| Crystal | Space group | System | Method | Remark | Result | experiment |
|---|---|---|---|---|---|---|
| 3C-elemental silver | - | - | r²SCAN | - | electron-phonon coupling strength λ 0.140; electronic mean free path at T = 300 K 49.37 nm | electron–phonon coupling constant 0.1 (point-contact (transport-like) lambda, free-electron model, point-contact spectroscopy) |
| AlB2-type MgB2 | P6/mmm | - | PBEsol | doubtful | electron-phonon resistivity at 300 K 5.9 μΩ cm | resistivity 10 μΩ cm (AlB2 type, 300 K, clean sample) |
| Ba2SnAs2 | Cmc21 | - | PBEsol | - | formation energy from the elements -0.92 eV atom⁻¹ | - |
| Li4Ta4S11 | C2/m, #12 | - | r²SCAN | - | crystal density 4.92 g/cm3; cohesive energy 4.93 eV atom⁻¹; total density of states (TDOS) at EF 0.36 per eV per atom | - |
| elpasolite CABB | - | - | r²SCAN | - | bulk elastic modulus 25 GPa | bulk modulus 27.3 GPa |
| molybdenum sulfoselenide | P-6m2, #187 | temperature: 300, bands: hse06, carriers: holes, doping: 19 | strained cells' stresses (r²SCAN+rVV10) | - | longitudinal elastic stiffness given to AMSET 104 GPa | - |
| LuZr3 | Pm-3m, #221 | - | r²SCAN | - | crystal density 7.65 g/cm3; cohesive energy 5.24 eV atom⁻¹; total density of states (TDOS) at EF 1.57 per eV per atom | - |
| Cu2MgSiTe4 | I-4 | - | HSEsol | - | computed direct gap Eg^dir 1.64 eV; crystal density 5.26 g/cm3; energy relative to competing phases 16 meV per atom | - |
| MoPd3 | I4/mmm, #139 | - | PBEsol | - | crystal density 11.88 g/cm3; mean nearest-neighbor separation 2.706 angstrom; lattice parameter a 3.827 angstrom; unit cell dimension c 7.926 angstrom; average distance from the Mo site to its 12 nearest neighbors 2.738 angstrom | - |
| BaPt2 | P4_332, #212 | - | PBE | - | computed E_gap 0.00 eV | - |
| RbSbTe2 | C2/c, #15 | - | r²SCAN+rVV10 | - | formation energy from the elements -0.58 eV atom⁻¹ | - |
| magnesium thioindate | Fd-3m, #227 | - | r²SCAN+rVV10 | - | crystal density 4.07 g/cm3; energy relative to competing phases -10 meV per atom; cohesive energy 3.83 eV atom⁻¹ | density 4.132 g/cm³ (spinel, X-ray density) |
| aluminium hydride | R-3c, #167 | +1.5% isotropic strain within the (0001) plane | HSE06@PBE | - | computed E_gap 3.57 eV | unstrained AlH3 (R-3c): optical gap 3.72 eV (powder, UV-vis diffuse reflectance absorption edge) |
| cuprite-type argentous oxide | - | under 3 GPa pressure | r²SCAN | - | lattice parameter a 4.702 angstrom; crystal density 7.405 g/cm3; mean nearest-neighbor separation 2.036 angstrom; minimum distance from Ag to its nearest neighbors 2.036 angstrom; distance from silver to the furthest atom in its first coordination sphere 2.036 angstrom; relative volume variation -3.251 % | Ag2O (Pn-3m) at ambient pressure: a = 4.76 Å, density 7.1 g/cm³ (293 to 298 K) |
| Th2O3Te | P4/nmm | - | HSE06 | - | computed E_gap 1.80 eV | - |
| YPt2Sn | P6_3/mmc, #194 | - | r²SCAN | - | crystal density 12.31 g/cm3; energy relative to competing phases -32 meV per atom; cohesive energy 5.77 eV atom⁻¹; total density of states (TDOS) at EF 0.44 per eV per atom | - |
| TmHg | Pm-3m, #221 | - | PBE | - | crystal density 12.37 g/cm3; energy relative to competing phases -205 meV per atom; total density of states (TDOS) at EF 0.72 per eV per atom | - |
| Cs2NaAlAs2 | Ibam | - | PBE | - | net magnetization 0.00 μ_B/atom | - |
| ErScIr2Ga4 | Amm2, #38 | - | r²SCAN | - | average volume per atom 17.3 Å³/atom | - |
| Cu3Te2Se | Pmmn, #59 | - | r²SCAN+rVV10 | - | minimum plasma energy over polarizations 1.26 eV; flat-surface solar absorptance 52 %; −ε′/ε″ (633 nm) 0.30; power reflection coefficient at 633 nm 44 %; visible light transmittance of a film 10 nm thick 60 %; reflectivity difference ΔR between polarisations at λ = 633 nm 45 points | - |
| Co2Ni2GeSi3 | Pm, #6 | uniaxial [001] strain of +2% | MACE-MPA-0 (machine-learned potential) | - | energy relative to the unstrained structure 2.001 meV per atom; uniaxial stress (+ tensile, − compressive) 2.584 GPa | - |
| TaPtS4 | - | two-dimensional crystal, biaxial in-plane strain ε = +1.5% | PBE | - | min. optical phonon freq. at Γ (imag. as negative) -82.06 cm⁻¹ | - |
| PbGeSeTe | R3m, #160 | - | PET-OMAD-S (machine-learned potential) | - | arithmetic mean of the Voigt and Reuss shear moduli 22.72 GPa; Young's modulus (Voigt–Reuss–Hill average) 57.44 GPa; elastic constant C11 75.66 GPa; elastic constant C12 23.51 GPa; elastic constant C13 28.15 GPa; elastic constant C33 56.14 GPa | - |
| EuZrNbB6 | P6mm, #183 | - | r²SCAN | - | crystal density 6.96 g/cm3; energy relative to competing phases 27 meV per atom; cohesive energy 6.46 eV atom⁻¹; total density of states (TDOS) at EF 0.31 per eV per atom | - |